Calculated properties

As measured, La2CdO2Se2 (P42/nmc) has a band gap of 3.3 eV (tetragonal, approximate). Calculations on La₂CdO₂Se₂ in #137 with DFT-HSE06 yield a theoretical band gap of 3.10 eV.
As measured, NaRhO2 (R-3m) has a band gap of 1.8 eV (298 K, UV-vis diffuse reflectance). Calculations on O3-NaRhO2 in R-3m with revPBE yield a theoretical band gap of 1.19 eV.